First-principles data

crystal, space group, system, theory, remark, result, measured
AlCa2Ge2, "P4/mbm, No. 127", -, r2SCAN meta-GGA, -, lightness in the CIE L*a*b* color space 75; CIELAB a* 0.00; b* 0.00; chroma (C*ab) 0.00, -
CPt3Te, "P2/m, No. 10", -, r2SCAN+rVV10, -, magnetization M 0.0 μB per atom, -
CoF4Fr, "P-1, No. 2", -, r2SCAN+U, -, main component Vzz of the EFG tensor at Fr 10.9 ×10²¹ V/m²; francium electric field gradient (EFG) asymmetry parameter 0.91; main component Vzz of the EFG tensor at Co 18.6 ×10²¹ V/m²; cobalt electric field gradient (EFG) asymmetry parameter 0.31; Co quadrupolar coupling magnitude 189 MHz; highest nuclear quadrupole resonance frequency of cobalt 40.0 MHz, -
MgNTi3, "Pm-3m, No. 221", -, r2SCAN meta-GGA, -, Bader volume averaged over Mg sites 6.1 Å^3; Bader volume averaged over Ti sites 17.7 Å^3; Bader volume averaged over N sites 13.9 Å^3, -
R-3m TlErS2(0001) on P-3m1 Ge2As2Te5(0001), -, -, r2SCAN+rVV10, -, ideal work of separation (W_sep) 0.253 J/m2; shortest film–substrate distance 3.55 Å; interfacial dipole -0.265 eV, -
In8Pd4Y, "I4/mmm, No. 139", -, r2SCAN meta-GGA, -, yttrium 4d density of states at the Fermi energy per eV per yttrium atom 0.79; palladium 4d density of states at the Fermi energy per eV per palladium atom 0.22; indium 5s density of states at the Fermi energy per eV per indium atom 0.064; indium 5p density of states at the Fermi energy per eV per indium atom 0.21, -
calcium ferrite-type CaAl2O4, "Pnma, No. 62", -, r2SCAN meta-GGA, -, C44 140 GPa; C55 140 GPa; C66 121 GPa, -
Ba2BiO6Sc, "R-3, No. 148", -2% isotropic strain within the (0001) plane, DFT (PBEsol), doubtful: the cell's symmetry or starting geometry may have kept it from a lower structure, wavenumber of the lowest-lying optical phonon at the Brillouin zone centre (negative if imaginary) -74.74 1/cm, -
As2SSe2, "C2/m, No. 12", V_{S} defect, HSE06 hybrid DFT, "further charges may be stable; From another starting structure this defect rearranged the whole cell, so a lower form exists, its energies are upper limits, and its levels may be wrong", charge-state transition level (+2/0) referenced to the VBM 0.54 eV; charge-state transition level (+2/0) under the CBM 0.57 eV, -
Au14SbSn, "Amm2, No. 38", -, r2SCAN meta-GGA, -, DOS at the Fermi level (SOC included) 0.32 per eV per atom, -
NiB, P63/mmc, -, r2SCAN meta-GGA, -, volume per atom 8 Å³ per atom, NiB (Cmcm): volume = 8.02 Å³/atom (diffraction)
Ga2Mo5, "Pmmm, No. 47", spin-restricted, r2SCAN meta-GGA, -, volume per atom 15 Å³ per atom, -
Ta8Tc, "I4/mmm, No. 139", -, "r2SCAN+rVV10, for the best-conducting or the mean polarisation", above a zero of ε1 at 1.89 eV that is too damped to count, lowest plasmon energy (best-conducting or mean polarization) 22.38 eV, -
copper (111) deposited on mercuric fluoride (111), -, -, r2SCAN+rVV10 with HSE06 band edges, this method failed a lab check: a barrier's change between two metals on one substrate, electron Schottky barrier 0.0660 eV; hole Schottky barrier 2.42 eV, -
AsCa2FeO6, "P4mm, No. 99", -, r2SCAN+U, -, average Ca Bader charge 1.62 e; average Fe Bader charge 1.88 e; average As Bader charge 2.85 e; average O Bader charge -1.33 e, -
BiLuO8V2, "I-4m2, No. 119", -, r2SCAN meta-GGA, -, "Lu 5d electron count per atom (filled states) 1.1; lutetium 5d band centre (filled states only, valence band top at zero) -3.15 eV; Lu 4f electron count per atom (filled states) 14; lutetium 4f band centre (filled states only, valence band top at zero) -2.33 eV; Bi 6s electron count per atom (filled states) 1.8; bismuth 6s band centre (filled states only, valence band top at zero) -7.34 eV", -
HfO6TiZn2, "R3, No. 146", -, HSE06 hybrid DFT, -, volume per atom 11 Å³ per atom, -
ramsdellite titanium(IV) oxide, -, "W_{Ti} defect, substitution level 1/8", AM05, "doubtful: the moment doesn't fit the electron count, so bands are partly filled on this k-mesh", net magnetic moment of the simulation cell (spin only) 1.68 Bohr magnetons; highest spin magnetic moment among all atomic sites 0.773 Bohr magnetons, -
HfInMg2, "P4/mmm, No. 123", -, HSEsol, without LO-TO splitting, highest Γ-point phonon frequency 281 1/cm, -
Ag2BaSnS4 (010)/La4O4Se3 (100) stack, -, -, r2SCAN+rVV10, -, ideal work of separation (W_sep) 0.38 J/m2; shortest film–substrate distance 2.61 Å; interfacial dipole 1.22 eV, -
Al2B8Co7Fe2, "I-4m2, No. 119", (110) face, r2SCAN meta-GGA, -, WF 5.0 eV, -
non-crystalline Al0.51Si0.49O0.89N0.57, -, -, r2SCAN meta-GGA, a learned potential made the glass, calculated gap with tail states 3.330 eV, -
Br6KMgTi, "Cc, No. 9", -, r2SCAN+U+rVV10, -, Ti atomic magnetic moment μ(Ti) 0.89 Bohr magnetons, -
Ni2CoSe4, Imma, -, HSE06 hybrid DFT, -, calculated bandgap 0.0 eV, -